Computed values

Calculations on rhombohedral Ni3S2 (#155) with r²SCAN yield a spin moment of Ni of 0.00 μB.

With MS2, we obtain for cubic antiperovskite Ni3MgC a spin moment of Ni of 0.27 μB.

With BLYP, we obtain for hexagonal Ni2P (#189) a spin moment of Ni of 0.00 μB.

Calculations on Heusler AlHfNi2 with r²SCAN-L yield a spin moment of Ni of 0.00 μB.

Calculations on LiNiPO4 (Pnma) with PBE+U yield a spin moment of Ni of 1.74 μB. When it is measured, the ordered moment is 2.2 μB (for Ni, give or take 0.2, at 5 K, by neutron diffraction, on a single crystal).

Calculations on O'3-NiNaO2 with revTPSS yield a spin moment of Ni of 0.76 μB. Measurements on NiNaO2 (C2/m) find an ordered moment of 1 μB (monoclinic Jahn-Teller distorted layered structure, powder, for Ni, neutron diffraction).

With r²SCAN+U, we obtain for trigonal Ta2NiBa3O9 (#164) a spin moment of Ni of 1.74 μB.